* TcRhSi$_2$ (space group Pmn2$_1$): r2SCAN calculated energy band gap 0.00 eV
* K$_6$Zn$_2$O$_5$ (space group I$\bar{4}$2m): r2SCAN volume per atom 18.9 Å^3/atom
* SrNiO3 (space group R-3m): r2SCAN ρ$_{calc}$ 5.69 g cm⁻³, formation energy ΔE$_{cp}$ relative to the most competing phases 101 meV atom⁻¹, cohesive energy per atom 4.85 eV/atom
* IrSn2 (space group Fm-3m): MACE-MPA-0 (machine-learned potential) volume per atom 21.8 Å^3/atom [measured: volume 21.22 Å³/atom (diffraction)]
* BeUN$_2$ (space group Cmcm): r2SCAN formation enthalpy -1.40 eV/atom
* zinc-blende CdS (space group F-43m): HSE06 calculated direct band gap 2.10 eV, ρ$_{calc}$ 4.70 g cm⁻³, formation energy ΔE$_{cp}$ relative to the most competing phases -429 meV atom⁻¹ [measured: band gap 2.41 eV (cubic), density 4.82 g/cm³ (cubic)]
* CaGdAlO$_4$ (space group I4mm): HSE06 calculated direct band gap 4.98 eV [measured: CaGdAlO4 (I4/mmm): band gap 4.5 eV (single crystal)]
* Ga$_2$AlNAs$_2$ (space group I$\bar{4}$m2): PBEsol (remark: without LO-TO splitting) highest optical phonon frequency at Γ 456 1/cm
* NaCuMgTe2 (space group P3m1): HSE06 calculated direct band gap 1.97 eV
* MgTe (space group F-43m): PBEsol lattice constant a 6.436 Å, ρ$_{calc}$ 3.784 g cm⁻³, ⟨d$_{NN}$⟩ 2.787 Å, average distance from Mg to its 4 nearest neighbors 2.787 Å [measured: a = 6.42 Å (zincblende); MgTe (wurtzite, P63mc): density 3.85 g/cm³]
* TiWRuIr (space group P4mm): PBEsol direction-averaged ρλ 9.714 10⁻¹⁶ Ω m², in-plane ρλ product 7.664 10⁻¹⁶ Ω m², out-of-plane (c-axis) ρλ product 20.89 10⁻¹⁶ Ω m², ν$_H$ 0.353, longitudinal sound velocity v$_l$ (polycrystalline) 4.924 km s⁻¹, speed of sound (shear waves, polycrystal) 2.348 km s⁻¹
* Na2Ti3O6 (space group C2/m): r2SCAN (remark: the magnetic order is undecided) maximum local magnetic moment 0.48 μ_B, saturation magnetisation μ_0M_s 0.00 T, abs(P(E$_F$)) 0.0 %, ferromagnetic stabilization energy relative to the lowest competing magnetic order -1 meV per magnetic atom